zinc indium selenide (ZnIn2Se4) in P-42m by evGW0@PBEsol -> theoretical min. direct gap 1.792 eV; vs measured: ZnIn2Se4 (alloy, I-42m): smallest direct gap = 1.82 eV
Ag2SrSnSe4 in I-42m by BLYP -> average DOS within approximately ±0.2 eV of the Fermi level 0.039 states/eV per atom